DFT results

BaPtCu (space group P-6m2)
functional: r2SCAN
electronic density of states N(EF) with SO coupling: 0.37 per eV per atom

Sr-åkermanite (Sr2MgSi2O7)
functional: rVV10
atomic volume: 14.1 Å³ per atom
lab value: volume = 13.81 Å³/atom (293 K, diffraction)

ilmenite-type ZnSiO3 (space group R-3)
functional: r2SCAN
remark: without LO-TO splitting
highest Γ-point phonon frequency: 794 cm⁻¹

Sc2VCo3 (space group R-3m)
functional: r2SCAN
superconducting transition temperature for μ* = 0.10: 0.12 K
superconducting transition temperature for μ* = 0.16: 0.00 K

LiTl3U2S6 (space group C2/m)
functional: r2SCAN+rVV10
ωp: 0.47 eV
square root of the mean-square Fermi velocity: 1.22 ×10⁵ m/s
ρ0λ product: 290 ×10⁻¹⁶ Ω m²
smallest intraband plasma frequency: 0.02 eV
largest principal value of ωp: 0.76 eV
product of bulk resistivity and mean free path (ρ0λ) along the optimal axis: 118 ×10⁻¹⁶ Ω m²

Pnma Sb2Se3(100) on F-43m ErAuSn(110)
functional: r2SCAN+rVV10
ideal work of separation (W_sep): 1.41 J/m2
minimum interfacial distance: 2.66 Å
interfacial dipole energy: 0.48 eV

Pd3Cu2Au2 (space group C2/m)
functional: r2SCAN
K0: 170 GPa

Y3Pd5Al (space group Imma)
functional: r2SCAN
volume-normalised absorption cross-section of a small spherical particle in water over 400–700 nm: 22 μm²/μm³
volume-normalised absorption cross-section of a small spherical particle in water over 700–1350 nm: 6.0 μm²/μm³

ordered CdTe0.8S0.2 (space group R3m)
functional: r2SCAN+rVV10 shifted to the HSE06 gap
computed absorption threshold measured from the band-gap energy: 0.08 eV
energy at which direct absorption first reaches 10 per micrometre: 2.96 eV
absorption coefficient at 589 nm from direct transitions: 3.4 per μm
ideal solar cell efficiency η (thickness L = 0.5 μm, direct absorption): 29.0 %

SrMgP3O2N5 (space group P21/c), C_{N}, on the 4e position, fractional coordinates 0.32, 0.02, 0.7
functional: r2SCAN with HSE06 band edges
ZPL of the conduction-band-to-defect transition (initial charge state 0): 3.40 eV
relaxation energy for electron capture in charge state 0: 1.08 eV
average phonon energy for electron capture in charge state 0: 92 meV
lower bound on the Huang–Rhys factor S for electron capture in charge state 0: 11.7
classical barrier for nonradiative electron capture in the 0 charge state: 1.24 eV
free-to-bound emission peak (radiative electron capture, initial q = 0): 2.32 eV

Sn3O4 (space group P21/c), uniaxial [001] strain of +1.5%, laterally clamped
functional: LAK
average electron effective mass: 0.55 m_e

PbPdP2O7 (space group Pnma)
functional: r2SCAN
energy above the convex hull: 0.0 meV per atom
energy of cohesion: 4.97 eV/atom
ρ_calc: 5.41 g/cm^3
spin-orbit-corrected formation energy per atom: -1.879 eV/atom

Pt5GaP (space group P4/mmm)
functional: PET-OMat-S (machine-learned potential)
minimum optical phonon frequency ω_min at the Γ point (imaginary modes negative): 52.19 cm⁻¹

Bi2MgAlO6 (space group P21/c)
functional: r2SCAN
net magnetization: 0.06 μ_B/atom

In2S3 (space group P61)
functional: r2SCAN+rVV10
energy above the convex hull: 42 meV per atom
energy of cohesion: 3.64 eV/atom
ρ_calc: 4.21 g/cm^3
lab value: In2S3 (I41/amd): cohesive energy = 3.45 eV per atom (heats of formation), density = 4.63 g/cm³

YScGe4 (space group P2/c)
functional: PBEsol
atomic volume: 20.2 Å³ per atom

YNi2Ge3 (space group I4/mmm)
functional: r2SCAN
4p-projected electron count per Ge site in the occupied bands: 2.9
band center ε_4p − EF of occupied Ge states: -3.57 eV

C9H10BF4NO2 (space group P-1)
functional: r2SCAN+rVV10
conduction-band density-of-states effective mass: 7.3 m_e
Nc at 300 K: 4.9e+20 per cm³
energy separation to the next conduction band: 0.07 eV
effective mass of holes: 5.4 m_e
hole DOS effective mass: 6.2 m_e
valence-band effective DOS at 300 K: 3.9e+20 per cm³

Ga5BiP4 (space group P21)
functional: r2SCAN+rVV10
net magnetization: 0.00 μ_B/atom

Y2Ni2In (space group Cmmm)
functional: r2SCAN
plasma frequency along the a axis: 5.2 eV
ωp (E ∥ b): 2.6 eV
c-axis plasma frequency: 4.8 eV

KCu4S3 (space group P4/mmm), +2% biaxial strain parallel to (001)
functional: WC
mean density of states in a window of roughly ±0.2 eV centred on EF: 0.510 states/eV per atom

Pd3Au (space group Pmmn)
functional: r2SCAN
4d-projected electron count per Pd site in the occupied bands: 9.3
band center ε_4d − EF of occupied Pd states: -2.23 eV
5d-projected electron count per Au site in the occupied bands: 9.7
band center ε_5d − EF of occupied Au states: -3.88 eV

zincblende BN, vacancy-assisted diffusion of substitutional Si on B sites, q=-2
functional: HSE06
migration barrier in all three dimensions: 3.87 eV
peak energy of the highest guest-atom jump: 1.29 eV

ThAu2Si2 (space group I4/mmm), (100) surface, 6.5 Å film
functional: PET-OMat-S (machine-learned potential)
surface energy σ: 1.10 J/m2